{"formula": "Zn15Pt2Sr2", "sg": "R-3m", "xc": "r²SCAN", "nearest neighbours (Zn–Zn) [Å]": 2.55, "nearest neighbours (Pt–Zn) [Å]": 2.72, "nearest neighbours (Sr–Pt) [Å]": 3.07}
{"formula": "Pt2TiMg", "sg": "P4/mmm", "xc": "GGA-PBEsol", "density of states within about 0.2 eV of the Fermi level [states/eV per atom]": 0.594, "spin polarisation near the Fermi level [%]": 0.36, "shear modulus (Hill average) [GPa]": 80.75, "Young's modulus (Hill average) [GPa]": 206.9, "elastic constant C11 [GPa]": 265.1, "elastic constant C12 [GPa]": 90.58}
{"formula": "CaSrN4", "sg": "C2", "xc": "PET-MAD-S 1.6 (machine-learned potential)", "volume [Å³ per atom]": 14}
{"formula": "InAuTe2", "sg": "P-4m2", "xc": "r2SCAN+rVV10", "bulk modulus [GPa]": 50}
{"formula": "PbCo2La2", "sg": "R-3m", "case": "keeping the La2Co2Ge lattice", "xc": "GGA-PBEsol", "density of states within about 0.2 eV of the Fermi level [states/eV per atom]": 0.906}
{"formula": "thiourea (CH4N2S)", "sg": "Pnma", "xc": "B3PW91", "computed smallest direct gap [eV]": 4.989}
{"formula": "TaNiO4", "sg": "I41md", "xc": "r²SCAN", "net moment [μB per atom]": 0.2}
{"formula": "KYGeSe4", "sg": "P21", "xc": "r2SCAN+rVV10", "field gradient Vzz (K) [×10²¹ V/m²]": 0.83, "field gradient's asymmetry (K)": 0.24, "quadrupole coupling size (K) [MHz]": 1.21, "highest NQR line (K) [MHz]": 0.611, "field gradient Vzz (Y) [×10²¹ V/m²]": -3.43, "field gradient's asymmetry (Y)": 0.65}
{"formula": "C34H44", "sg": "P-1", "xc": "r2SCAN+rVV10", "shear modulus [GPa]": 5.2, "Young's modulus [GPa]": 13.6, "Poisson ratio": 0.30, "density [g/cm³]": 1.19, "hydrostatic bulk modulus [GPa]": 10.9, "universal anisotropy index": 5.5}
{"formula": "MnCa2Se3", "sg": "Pnma", "xc": "r²SCAN", "mean Bader charge (Ca) [e]": 1.52, "mean Bader charge (Mn) [e]": 1.06, "mean Bader charge (Se) [e]": -1.37}
{"formula": "Al2Ga2NP3(11-20)", "sg": "P3m1", "case": "7.3 Å slab", "xc": "SCAN+rVV10", "computed band gap [eV]": 2.0}
{"formula": "LiCs2Cl3", "sg": "Cmcm", "xc": "r2SCAN+SOC", "valence spin splitting [meV]": 0.00, "valence spin splitting coefficient α [eV Å]": 0.00, "conduction spin splitting [meV]": 0.00, "conduction spin splitting coefficient α [eV Å]": 0.00}
{"formula": "Pt9Hf2Sb", "sg": "P4/mmm", "xc": "r²SCAN", "field gradient's asymmetry (Hf)": 0.00, "field gradient Vzz (Sb) [×10²¹ V/m²]": 6.80, "field gradient's asymmetry (Sb)": 0.00}
{"formula": "HgBiAs", "sg": "R3m", "xc": "HSE", "computed band gap [eV]": 0.0}
{"formula": "SnBi2S4", "sg": "Pnma", "xc": "r2SCAN+rVV10 shifted to the HSE06 gap", "refractive index at long wavelengths": 3.71, "electronic permittivity": 13.8, "refractive index at 589 nm": 4.97, "birefringence at long wavelengths": 0.262, "birefringence at 589 nm": 0.365, "onset of direct absorption at 1 per μm [eV]": 1.47}
{"formula": "Pb2Ca6NF", "sg": "Fm-3m", "xc": "r²SCAN", "distance to the next valence band [eV]": 0.00}
{"formula": "SnK2AsH", "sg": "P21/m", "xc": "r2SCAN+rVV10", "electron density of states mass [m_e]": 0.46, "effective density of conduction states at 300 K [per cm³]": 7.9e+18, "distance to the next conduction band [eV]": 0.25, "hole mass [m_e]": 0.64, "hole density of states mass [m_e]": 0.86, "effective density of valence states at 300 K [per cm³]": 2e+19}
{"formula": "MgNiIn", "sg": "P21/m", "xc": "r²SCAN", "permittivity at 633 nm (ε1)": -2.1, "permittivity at 633 nm (ε2)": 13}
{"formula": "Mg2ZnSeS2", "sg": "Cmc21", "case": "Zn vacancy", "xc": "HSE", "transition level above valence band (+2/0) [eV]": 0.94, "transition level below conduction band (+2/0) [eV]": 2.87, "transition level above valence band (0/-1) [eV]": 1.61, "transition level below conduction band (0/-1) [eV]": 2.20, "transition level above valence band (-1/-2) [eV]": 1.63, "transition level below conduction band (-1/-2) [eV]": 2.18}
{"formula": "Sc4MgRh2Ga", "sg": "R-3m", "xc": "r²SCAN", "absorption of a small sphere in water (400 to 700 nm) [μm²/μm³]": 16, "absorption of a small sphere in water (700 to 1350 nm) [μm²/μm³]": 8.7}
{"formula": "Ga2TeSeS", "sg": "Cc", "case": "calculated at 600 K", "xc": "r2SCAN+rVV10", "frequency below which heat is carried (50%) [cm-1]": 27, "frequency below which heat is carried (90%) [cm-1]": 82}
{"formula": "Pd9MnTe2", "sg": "P4/mmm", "xc": "r²SCAN", "states at the Fermi level [per eV per atom]": 0.67}
{"formula": "Y2SbTe", "sg": "R3m", "xc": "r2SCAN+rVV10", "states at the Fermi level per eV per atom of its element (Y 4d)": 1.15, "states at the Fermi level per eV per atom of its element (Sb 5s)": 0.005, "states at the Fermi level per eV per atom of its element (Sb 5p)": 0.065, "states at the Fermi level per eV per atom of its element (Te 5s)": 0.004, "states at the Fermi level per eV per atom of its element (Te 5p)": 0.054}
{"formula": "NbTe4Br", "sg": "C2/c", "xc": "r2SCAN+rVV10", "lattice thermal conductivity along a at 300 K by the Boltzmann equation in r2SCAN [W/(m K)]": 1.54, "lattice thermal conductivity along b at 300 K by the Boltzmann equation in r2SCAN [W/(m K)]": 0.57, "lattice thermal conductivity along c at 300 K by the Boltzmann equation in r2SCAN [W/(m K)]": 3.84, "free path beyond which half of the heat is carried at 300 K by the Boltzmann equation in r2SCAN [nm]": 24.5, "mean lattice thermal conductivity with one isotope of each element at 300 K by the Boltzmann equation in r2SCAN [W/(m K)]": 1.90, "share of the heat-carrying phonons' scattering that is by four-phonon collisions at 300 K by the Boltzmann equation in r2SCAN [%]": 9.3}
{"formula": "TiCuLa2O6", "sg": "Pca21", "xc": "HSE", "net moment [μB per atom]": 0.0}
{"formula": "C4H22Cl3O10Pr", "sg": "P-1", "xc": "r2SCAN+rVV10", "mean Bader basin volume (Pr) [Å³]": 16.4, "mean Bader basin volume (H) [Å³]": 3.1, "mean Bader basin volume (C) [Å³]": 6.7, "mean Bader basin volume (O) [Å³]": 16.2, "mean Bader basin volume (Cl) [Å³]": 32.3}
{"formula": "In5CuSe4S4", "sg": "P-42m", "xc": "r2SCAN+rVV10", "remark": "without LO-TO splitting", "top optical phonon [cm⁻¹]": 359}
{"formula": "GaGeSb", "sg": "P-3m1", "xc": "r2SCAN+SOC", "remark": "The undoped crystal's own electrons and holes change the coefficient by 10 μV/K or more up to 10²⁰ per cm³ at 300 K, up to 10²⁰ at 600 K and up to 10²⁰ at 900 K, and the second set's often at heavier doping and lower temperature too. Those values hang on the overlap, and on giving electrons and holes the same relaxation time. r2SCAN can close a real gap", "undoped Seebeck coefficient (900 K) [μV/K]": -1}
{"formula": "Al2Y4P", "sg": "C2/m", "xc": "r²SCAN", "resistivity times mean free path along worst axis [×10⁻¹⁶ Ω m²]": 40.5, "spin polarisation of current [%]": 28}
{"formula": "perovskite NiKF3", "sg": "Pm-3m", "xc": "PBE0", "bulk modulus [GPa]": 82, "measured": "bulk modulus = 85 GPa (from the measured elastic constants of Rousseau et al. 1974)"}
{"formula": "SrNi6Si4", "sg": "P-6m2", "xc": "r²SCAN", "nearest neighbours (Ni–Si) [Å]": 2.31, "nearest neighbours (Sr–Si) [Å]": 2.97}
{"formula": "LuAu4", "sg": "I4/m", "xc": "GGA-PBEsol", "volume [Å³ per atom]": 18}